Q: What does PBEsol give for cinnabar cadmium telluride?
A: The volume is 30.4 Å³ per atom.
In experiments on CdTe (F-43m), the volume is 34.01 Å³/atom (diffraction).

Task: estimate the r²SCAN result for Ti3OsIr (P4mm, #99) (spin-paired calculation).
Answer: volume 15.0 Å³ per atom

Q: What does r²SCAN give for Lu2FeCo3 (P4332, #212)?
A: The volume is 15.0 Å³ per atom.

Q: What does LDA give for Ca2Ni2O5 (P4/mmm, #123)?
A: The volume is 10.6 Å³ per atom.

Q: What does PBEsol give for ordered K0.25Na0.25Li0.5BeP (C2/m, #12)?
A: The volume is 16.0 Å³ per atom.

Q: What does r2SCAN+rVV10 give for YMgCH (Pnma)?
A: The volume is 13.0 Å³ per atom.

Task: estimate the r²SCAN result for CrNi12Sb3 (P4/mmm, #123).
Answer: volume 12.2 Å³ per atom

Q: What does r²SCAN give for NaBa2WO4N (P4mm, #99)?
A: The volume is 15.7 Å³ per atom.

Q: What does SevenNet-l3i5 (machine-learned potential) give for TaV2 (Cmmm)?
A: The volume is 15.1 Å³ per atom.
In the lab, TaV2 (Fd-3m) shows a volume of 15.29 Å³/atom (diffraction).

Q: What does r2SCAN+rVV10 give for a random alloy of HfSe1.125S1.875 (P21/m)?
A: The volume is 21.8 Å³ per atom.

Task: estimate the rMS-RPBEl result for WP (I41md).
Answer: volume 14.4 Å³ per atom
Experiment gives WP (Pnma) a volume of 14.39 Å³/atom (diffraction).

Q: What does r2SCAN+rVV10 give for BiInS3 (Ama2)?
A: The volume is 25.1 Å³ per atom.

Task: estimate the r2SCAN+D4 result for spinel zinc gallate (Fd-3m, #227).
Answer: volume 10.2 Å³ per atom

Q: What does r²SCAN give for LaPt3Sn (I4mm)?
A: The volume is 21.0 Å³ per atom.

Task: estimate the r2SCAN+SOC result for Nb3W5 (Pmm2).
Answer: volume 16.9 Å³ per atom

Q: What does r2SCAN+D4 give for C15 LuFe2 (Fd-3m)?
A: The volume is 15.5 Å³ per atom.